Calculated properties

orthorhombic Ca2PF (Pmmn) / r2SCAN meta-GGA / EFG Vzz (P): -1.94 ×10²¹ V/m² / quadrupole asymmetry parameter for phosphorus: 0.08 / EFG Vzz (F): 0.45 ×10²¹ V/m² / quadrupole asymmetry parameter for fluorine: 0.81
film of fcc Cu (110) on stannite-type Cu2CdGeTe4 (110) / r²SCAN+rVV10 with HSE06 band edges (remark: this method failed a lab check: a barrier's change between two metals on one substrate) / Ec − EF at the interface: 0.222 eV / EF − Ev at the interface: 0.303 eV
zinc-blende CdTe (F-43m), +4.5% uniaxial strain along [110] / PET-OMat-S (machine-learned potential) (remark: doubtful) / directionally averaged lattice thermal conductivity κL at room temperature: 4.835 W/(m·K) / average lattice thermal conductivity of the isotopically pure crystal at room temperature: 4.909 W/(m·K) [expt.: unstrained CdTe (F-43m): thermal conductivity 5.222 W/(m K) (295 K, photopyroelectric diffusivity and effusivity)]
orthorhombic CuAlSeS (I212121), temperature: 600, carriers: holes, doping: 19 / r2SCAN meta-GGA / μh (AMSET, 600 K, second-best axis): 6 cm²/(V s) / POP share of the total hole scattering rate at 600 K (pure crystal): 98 % / hole POP scattering rate at 600 K (undoped crystal): 141.8 per ps / AMSET-calculated mobility at 600 K for a hole concentration of 10¹⁹ cm⁻³: 4 cm²/(V s) / σ (p = 10¹⁹ cm⁻³, 600 K, AMSET): 7 S/cm / doping-optimised p-type AMSET power factor along the most favourable axis at 600 K: 16.6 μW/(cm K²)
tetragonal Li4BaN2 (I41/amd) / r²SCAN + SOC / SOC-induced valence-band spin splitting: 0.00 meV / valence-band spin-splitting coefficient α: 0.00 eV Å / CB spin splitting: 0.00 meV / k-linear conduction-band spin-splitting coefficient: 0.00 eV Å
ilmenite-type MgSnO3 / r2SCAN meta-GGA / bulk elastic modulus: 160 GPa
triclinic Ti4CoIrAl4 (P-1) / PBEsol+SOC / magnetization M: 0.07 μB per atom
hexagonal RbGa(HPO3)2 (P63mc) / r2SCAN meta-GGA / computed energy band gap: 5.32 eV
orthorhombic K2PbGeO4 (Pmn21) / r2SCAN meta-GGA / effective mass of holes in the a direction: 0.37 m₀ / mh* along b: 10 m₀ / m*h,∥c: 18 m₀
tetragonal MnN / rMS-RPBEl / DOS within ~0.4 eV of EF: 0.326 states/eV per atom / maximum local spin moment: 3.488 μ_B [expt.: MnN (θ, tetragonally distorted rocksalt, I4/mmm): ordered moment 3.3 μB (for Mn, 298 K, neutron powder diffraction)]
monoclinic Hf2ZrTi3N6 (C2/m) / DFT (PBEsol) (remark: doubtful: it relaxed to a cell whose proportions differ from the given one's by over 8%) / heat of formation: -1.88 eV atom⁻¹
ScMo13P9 (P-6m2) / r2SCAN meta-GGA / electronic density of states at the Fermi level N(EF): 0.45 per eV per atom